Compound; Space group; System; Method; Remark; Result; observed
GaCu2GdSr2O7; Ima2; -; r²SCAN; -; "mean Gd spin magnetic moment including the spin polarization it induces 6.98 μB; mean Cu spin magnetic moment including the spin polarization it induces 0.63 μB"; -
Hf4ZrC5; I4/m; -; r²SCAN; -; "orbital-resolved DOS at E_F for Hf 5d (eV⁻¹ per Hf atom) 0.072; orbital-resolved DOS at E_F for Zr 4d (eV⁻¹ per Zr atom) 0.085; orbital-resolved DOS at E_F for C 2p (eV⁻¹ per C atom) 0.15"; -
MoWTa2; Fm-3m; -; r²SCAN; doubtful; "electronic DOS in a window of about ±0.2 eV centered on the Fermi energy 0.729 states/eV per atom; average Fermi velocity 6.630 10⁵ m/s"; -
BaTi2O5; C2; -; r²SCAN+SOC; -; band gap E_g including spin-orbit coupling (r2SCAN) 2.57 eV; optical gap = 3.4 eV (roughly, at an unstated temperature, from the optical absorption edge, on a single crystal)
CrNbO4; C2/m; -; HSE06; -; calculated bandgap energy 4.28 eV; CrNbO4 (alloy, P42/mnm): band gap = 2.39 eV (UV-vis diffuse reflectance)
SnCrBiO6; P42nm; -; r²SCAN+U; -; abs(m_spin) on Cr (SOC) 2.42 μB; -
In3MnTl3Br8; R-3m; -; r²SCAN+U+rVV10; -; "principal component of the electric field gradient at the indium site 2.72 ×10²¹ V/m²; EFG asymmetry parameter η at the In site 0.37; absolute value of eQV_zz/h at the indium nucleus 50.7 MHz; highest ν_NQR(In) 8.36 MHz"; -
ZnCu8; I4/mmm; -; r²SCAN; -; "real relative permittivity (n² − k²) at 633 nm -12; imaginary relative permittivity (2nk) at 633 nm 4.9"; -
Fm-3m LiCl(100) on I4/mmm Ca2ZnN2(001), fit 2; -; -; r²SCAN+rVV10 with HSE06 band edges; -; "E_v(LiCl) - E_v(Ca2ZnN2) -4.85 eV; E_c(LiCl) - E_c(Ca2ZnN2) 1.44 eV"; -
MnMgSbO6; P-31c; -; r²SCAN+U; -; "ρλ along the worst axis 58.7 ×10⁻¹⁶ Ω m²; transport spin polarisation 100 %"; -
wurtz-kesterite ZnAg2SiS4; -; Sb replacing Si, 1 in every 4 substituted; DD-RSH-CAM; -; "calculated occupied-unoccupied gap 1.159 eV; total magnetic moment per cell 1 μB; maximum spin magnetic moment on a single atom 0.211 μB"; -
ZrHfSc3; C2/m; -; r²SCAN; -; "stiffness coefficient c11 114 GPa; stiffness coefficient c12 40.5 GPa; stiffness coefficient c13 56.4 GPa; stiffness coefficient c22 142 GPa; stiffness coefficient c23 19.8 GPa; stiffness coefficient c33 125 GPa"; -
GaCu3Ge; Pmmn; -; r²SCAN; -; "hyperbolic bandwidth 0.00 eV; absorptive part ε_2 of the interband dielectric function averaged from 800 to 2500 nm 46"; -
Pt3VY2Ge4; P-4m2; -; r²SCAN; metallic, and in good metals electrons carry most of the heat; "B/G ratio 3.17; speed of sound (longitudinal) 4.41 km/s; v_t 2.08 km/s; average sound speed v_avg 2.34 km/s; T_Debye 264 K; theoretical minimum κ_L 0.68 W/(m·K)"; -
Ga2BaSe4; Cccm; interstitial Ba, in the growth regime where the defect forms most readily; r²SCAN+rVV10 with HSE06 band edges; further charges may be stable; formation energy at the VBM for charge state +2 -2.26 eV; -
CaGe2O5; Pbam; -; GW (G0W0@r²SCAN); -; calculated bandgap energy 5.72 eV; -
TbIr3B2; P6/mmm; -; r²SCAN; -; "total e–ph coupling constant 0.95; partial λ of the lowest three phonon branches relative to λ_tot 63 %; superconducting T_c without 4f moments 5.6 K; superconducting transition temperature from an anisotropic calculation without 4f moments 6.8 K; superconducting transition temperature from the McMillan equation without 4f moments 6.1 K; Allen-Dynes superconducting critical temperature in the absence of 4f moments 6.5 K"; -
C5H8NO8PSr2; P-1; -; r²SCAN+rVV10; -; "n(N 2p) per atom summed over filled states 3.3; band center ε_2p − E_VBM of occupied N states -3.71 eV; n(H 1s) per atom summed over filled states 0.6; band center ε_1s − E_VBM of occupied H states -5.53 eV"; -
P63/m Nb3Te4(10-10) with a Fm-3m CoSi2(110) overlayer; -; -; r²SCAN+rVV10; -; shortest distance across the interface 2.50 Å; -
OsScGe2; Pbam; -; r²SCAN; -; formation enthalpy -0.56 eV per atom; -
Ru5ZrHf4; P4/mmm; -; r²SCAN; -; "DOS at the Fermi level (SOC included) 0.18 per eV per atom; E_coh (SOC) 6.86 eV per atom"; -
ZnIrSr2; R3m; -; r²SCAN+rVV10; -; "shear elastic modulus 11.2 GPa; Young's modulus E 29.7 GPa; Poisson's ratio 0.33; mass per unit volume 5.62 g cm⁻³; B 23.0 GPa; elastic anisotropy index Aᵁ 4.0"; -
BiSc3(BO3)4; R32; holes; r²SCAN+SOC; -; "peak relaxation-time-normalized power factor at 300 K 9.8 ×10¹⁰ W/(m K² s); peak relaxation-time-normalized power factor at 600 K 14 ×10¹⁰ W/(m K² s); peak relaxation-time-normalized power factor at 900 K 14 ×10¹⁰ W/(m K² s)"; -
W2TaN3; P31m; -; r²SCAN; -; electronic DOS in a window of about ±0.4 eV centered on the Fermi energy 0.507 states/eV per atom; -